Laboratory data

compound, source, unit-cell volume
"Li2AgSn (Fm-3m, Z = 4, diffraction)", measured, "282.9 Å³, or 17.68 Å³ per atom"
"KBF4 (Pnma, 24 atoms per cell, diffraction)", measured, "333.6 Å³, or 13.90 Å³ per atom"
"Fe5Si3 (D8_8 type, P63/mcm, Z = 2)", measured, "186.2 Å³, or 11.64 Å³ per atom"
"TlSb3As2S8 (Pna21, Z = 8, diffraction)", measured, "2729 Å³, or 24.37 Å³ per atom"
"BiNBa3 (2H, BaNiO3 type, P63/mmc, Z = 2)", measured, "335.1 Å³, or 33.51 Å³ per atom"
"DyCoO3 (Pnma, 20 atoms per cell, diffraction)", measured, "206.9 Å³, or 10.34 Å³ per atom"
"GdCo2Ni3 (alloy, P6/mmm, 6 atoms per cell, powder X-ray diffraction)", measured, "83.77 Å³, or 13.96 Å³ per atom"
"Ca3ZrSi2O9 (P21/c, 60 atoms per cell, diffraction)", measured, "782.7 Å³, or 13.05 Å³ per atom"
"TmSnAu (F-43m, 12 atoms per cell, diffraction)", measured, "286.3 Å³, or 23.86 Å³ per atom"
"Ti (β (bcc), Im-3m, 2 atoms per cell, high-temperature phase)", measured, "36.93 Å³, or 18.46 Å³ per atom"
"CuInTe2 (chalcopyrite, I-42d, 16 atoms per cell)", measured, "475 Å³, or 29.69 Å³ per atom"
"BaH5BrO3 (P4/nmm, 20 atoms per cell, diffraction)", measured, "243.3 Å³, or 12.17 Å³ per atom"
"LiCaCrF6 (P-31c, Z = 2, powder X-ray diffraction)", measured, "218.1 Å³, or 12.12 Å³ per atom"
"NiZn (L1_0, P4/mmm, 2 atoms per cell)", measured, "23.77 Å³, or 11.89 Å³ per atom"
"H6C5O2F6 (P1, 38 atoms per cell, 173 K, diffraction)", measured, "368 Å³, or 9.68 Å³ per atom"
"Ba3(VO4)2 (R-3m, hexagonal axes, 39 atoms per cell, single crystal, 298 K)", measured, "617.4 Å³, or 15.83 Å³ per atom"